{"compound": "SrCa2P2", "space_group": "P-3m1, No. 164", "system": "phosphorus vacancy", "method": "r2SCAN+rVV10 with HSE06 band edges", "remark": "further charges may be stable", "(2+/+) defect level above the top of the valence band [eV]": 0.95, "(2+/+) defect level below the bottom of the conduction band [eV]": 1.37}
{"compound": "Y3Ag2Al4", "space_group": "C2/m, No. 12", "method": "r²SCAN", "wavelength of the reflectance dip [nm]": 450, "reflectance at the dip [%]": 43}
{"compound": "Nb2N", "space_group": "P63/mmc, No. 194", "method": "LDA", "E_form [eV per atom]": -0.93, "expt.": "Nb2N (β, hexagonal, L'3 type, P63/mmc): formation enthalpy = -61.1 kcal/mol, or -0.883 eV/atom (298 K)"}
{"compound": "K2AuBi", "space_group": "Cmcm, No. 63", "method": "r2SCAN+rVV10", "average Bader volume per K atom [Å3]": 24.1, "average Bader volume per Au atom [Å3]": 37.7, "average Bader volume per Bi atom [Å3]": 51.0}
{"compound": "Cr6C", "space_group": "P4/mmm, No. 123", "method": "r²SCAN", "E_form [eV per atom]": 0.03}
{"compound": "melt-quenched amorphous ZnO-In2O3-Ga2O3 (18.5 mol% In2O3 and 8.9 mol% Ga2O3, balance ZnO)", "method": "r2SCAN+rVV10", "remark": "a learned potential made the glass", "harmonic heat capacity at 100 K [J g⁻¹ K⁻¹]": 0.205, "harmonic heat capacity at 150 K [J g⁻¹ K⁻¹]": 0.293, "harmonic heat capacity at 200 K [J g⁻¹ K⁻¹]": 0.359, "harmonic heat capacity at 250 K [J g⁻¹ K⁻¹]": 0.406, "harmonic heat capacity at 300 K [J g⁻¹ K⁻¹]": 0.440, "harmonic heat capacity at 400 K [J g⁻¹ K⁻¹]": 0.482}
{"compound": "FePd2Au2", "space_group": "I4/mmm, No. 139", "method": "r²SCAN", "average Bader volume per Fe atom [Å3]": 10.4, "average Bader volume per Pd atom [Å3]": 16.0, "average Bader volume per Au atom [Å3]": 17.7}
{"compound": "SrAlSiO4F", "space_group": "C2/c, No. 15", "method": "r²SCAN", "E_form [eV per atom]": -3.39}
{"compound": "benitoite-type BaSi4O9", "system": "substitutional gold impurity at the silicon site (6-fold site), substituted fraction x = 1/8", "method": "r2SCAN+rVV10", "total magnetic moment per cell [μB]": 1, "maximum site-projected spin moment [μB]": 0.418}
{"compound": "Mn2Pd4GaSn", "space_group": "R-3m", "method": "r²SCAN", "imaginary part of the interband dielectric function at 0.5 eV": 92, "imaginary part of the interband dielectric function at 0.75 eV": 31, "imaginary part of the interband dielectric function at 1 eV": 17, "imaginary part of the interband dielectric function at 1.25 eV": 8.8, "imaginary part of the interband dielectric function at 1.5 eV": 8.3, "imaginary part of the interband dielectric function at 2 eV": 7.5}
{"compound": "LiLa2RuO6", "space_group": "P21/c, No. 14", "system": "(001) plane strained biaxially by +2.4%", "method": "r²SCAN", "length of lattice vector a [Å]": 5.678, "length of lattice vector b [Å]": 5.783, "cell length c [Å]": 9.563, "calculated density [g/cm3]": 6.329, "average nearest-neighbour interatomic distance [Å]": 2.063, "shortest La–neighbor distance in the first coordination shell [Å]": 2.431, "expt.": "LiLa2RuO6 (P21/c): a = 5.553, b = 5.601 Å (295 K, powder X-ray diffraction, on the paper's own axes)"}
{"compound": "SrB6", "space_group": "Pm-3m, No. 221", "system": "uniaxial strain ε = -0.75% along [110]", "method": "PBE0", "calculated direct gap E_g,dir [eV]": 1.062, "expt.": "unstrained SrB6 (cubic hexaboride (CaB6 type), Pm-3m): band gap = 1.0 eV (20 K, ARPES)"}
{"compound": "BiMoO4F", "space_group": "P21/c, No. 14", "method": "r²SCAN", "elastic stiffness constant C11 [GPa]": 93.0, "elastic stiffness constant C12 [GPa]": 53.4, "elastic stiffness constant C13 [GPa]": 47.1, "elastic stiffness constant C22 [GPa]": 98.6, "elastic stiffness constant C23 [GPa]": 32.5, "elastic stiffness constant C33 [GPa]": 110}
{"compound": "CuNb13O33", "space_group": "C2/m", "system": "electrons", "method": "r2SCAN+SOC", "remark": "The undoped crystal's own electrons and holes change the coefficient by 10 μV/K or more up to 10¹⁸ per cm³ at 900 K, and the second set's often at heavier doping and lower temperature too. Those values hang on the gap, and on giving electrons and holes the same relaxation time. r2SCAN usually makes a gap too narrow. HSE06 gives these bands a gap of 1.95 eV", "maximum power factor divided by relaxation time at 300 K [×10¹⁰ W/(m K² s)]": 5.0, "maximum power factor divided by relaxation time at 600 K [×10¹⁰ W/(m K² s)]": 7.5, "maximum power factor divided by relaxation time at 900 K [×10¹⁰ W/(m K² s)]": 9.9}
{"compound": "Y3Mg3CuGa2", "space_group": "P-62m, No. 189", "method": "r²SCAN", "remark": "metallic, and in good metals electrons carry most of the heat", "K/G": 1.47, "longitudinal sound velocity [km/s]": 5.22, "transverse speed of sound [km/s]": 3.12, "average speed of sound [km/s]": 3.45, "θ_Debye [K]": 366, "minimum phonon thermal conductivity [W/(m·K)]": 0.81}
{"compound": "Er4Co3Ga16", "space_group": "P4/mmm, No. 123", "method": "r²SCAN", "number of electrons in occupied 5d states per Er atom": 2.5, "occupied Er 5d band center relative to the Fermi level [eV]": -3.01, "number of electrons in occupied 3d states per Co atom": 8.0, "occupied Co 3d band center relative to the Fermi level [eV]": -1.73, "number of electrons in occupied 4s states per Ga atom": 1.0, "occupied Ga 4s band center relative to the Fermi level [eV]": -6.63}
{"compound": "KPbCeCl6", "space_group": "P-31c", "method": "r2SCAN+U", "energy separation to the next valence band of the same spin [eV]": 0.00, "E_VBM − E_VBM(opposite spin) [eV]": 1.61}
{"compound": "Ti2AlC MAX phase", "space_group": "P63/mmc", "system": "(10-11) surface, ending in C over Al", "method": "r²SCAN", "workfunction [eV]": 4.53}
{"compound": "Ba12Cl5F19", "space_group": "P-62m", "method": "r²SCAN", "elastic stiffness constant C11 [GPa]": 89.7, "elastic stiffness constant C12 [GPa]": 45.1, "elastic stiffness constant C13 [GPa]": 38.1, "elastic stiffness constant C33 [GPa]": 81.9, "elastic stiffness constant C44 [GPa]": 20.5}
{"compound": "Fe2PdPt9", "space_group": "P4/mmm, No. 123", "method": "r²SCAN", "mean Bader effective charge Q_B of Fe [e]": 1.05, "mean Bader effective charge Q_B of Pd [e]": 0.15, "mean Bader effective charge Q_B of Pt [e]": -0.25}
{"compound": "IrSbTe", "space_group": "P213, No. 198", "method": "r²SCAN", "average Bader volume per Ir atom [Å3]": 21.2, "average Bader volume per Sb atom [Å3]": 21.4, "average Bader volume per Te atom [Å3]": 24.4}
{"compound": "melt-quenched amorphous In2O3-SnO2-MgO (molar ratio 49.3:29.9:20.9)", "method": "r2SCAN+rVV10", "remark": "a learned potential made the glass", "harmonic heat capacity at 100 K [J g⁻¹ K⁻¹]": 0.167, "harmonic heat capacity at 150 K [J g⁻¹ K⁻¹]": 0.247, "harmonic heat capacity at 200 K [J g⁻¹ K⁻¹]": 0.310, "harmonic heat capacity at 250 K [J g⁻¹ K⁻¹]": 0.355, "harmonic heat capacity at 300 K [J g⁻¹ K⁻¹]": 0.387, "harmonic heat capacity at 400 K [J g⁻¹ K⁻¹]": 0.427}
{"compound": "La3RhNi2Sn3(10-10) slab", "space_group": "P-62m, No. 189", "system": "6.4-Å-thick slab", "method": "BEEF-vdW", "remark": "doubtful: it includes the strain energy of another functional's geometry", "surface energy σ [J m⁻²]": 1.13}
{"compound": "Zr2FeIn", "space_group": "P4/mmm, No. 123", "method": "r²SCAN", "calculated band gap [eV]": 0.00}
{"compound": "HfGe3O8", "space_group": "C2/m, No. 12", "method": "HSE06", "calculated minimum direct band gap [eV]": 3.98, "calculated density [g/cm3]": 7.21, "energy above the lowest-energy combination of other phases [meV/atom]": 86}
{"compound": "Fr2PtPo2", "space_group": "Immm, No. 71", "method": "r2SCAN+rVV10 shifted to the HSE06 gap", "long-wavelength index of refraction": 2.78, "ε_inf": 7.70, "real part of the complex refractive index at 589 nm": 3.66, "zero-frequency electronic birefringence Δn(0)": 0.816, "double refraction for 589 nm light": 1.980, "direct absorption onset at α = 1 μm⁻¹ [eV]": 1.85}
{"compound": "Ba2MoO4", "space_group": "Immm, No. 71", "method": "r²SCAN", "AFM–PM transition temperature T_N [K]": 283, "T_MF [K]": 700, "total magnon bandwidth W_mag [meV]": 290, "spin-wave velocity along the fastest direction [km/s]": 66}
{"compound": "Ba2MgB6O12", "space_group": "R-3, No. 148", "system": "hole carriers", "method": "r2SCAN+SOC", "Seebeck coefficient at 600 K and a carrier concentration of 1e+18 cm⁻³ [μV/K]": 775, "Seebeck coefficient at 600 K and a carrier concentration of 1e+19 cm⁻³ [μV/K]": 577, "Seebeck coefficient at 600 K and a carrier concentration of 1e+20 cm⁻³ [μV/K]": 378, "Seebeck coefficient at 600 K and a carrier concentration of 1e+21 cm⁻³ [μV/K]": 177}
{"compound": "Ba2MnF6", "space_group": "P-3m1, No. 164", "method": "HSE06", "max. abs. magnetic moment per Mn atom (within atomic spheres) [μB]": 4.25}
{"compound": "LiLaZr2N4", "space_group": "Cmcm, No. 63", "method": "r²SCAN", "effective mass of electrons along the crystallographic a axis [m₀]": 0.26, "electron effective mass m_e* along the b direction [m₀]": 0.57, "electron m* (∥ c) [m₀]": 0.66}
{"compound": "L21 Cu2NiSn", "method": "AM05", "cell volume per atom [Å3/atom]": 13.3, "expt.": "volume = 13.26 Å³/atom (diffraction)"}
{"compound": "YBiO3", "space_group": "C2/m, No. 12", "method": "r2SCAN shifted to the HSE06 gap", "index of refraction at 589 nm for light polarized 5° from the c-axis": 2.21, "real part of the refractive index for E ∥ b at 589 nm": 2.25, "refractive index at 589 nm for light polarized almost perpendicular to the bc plane": 2.25}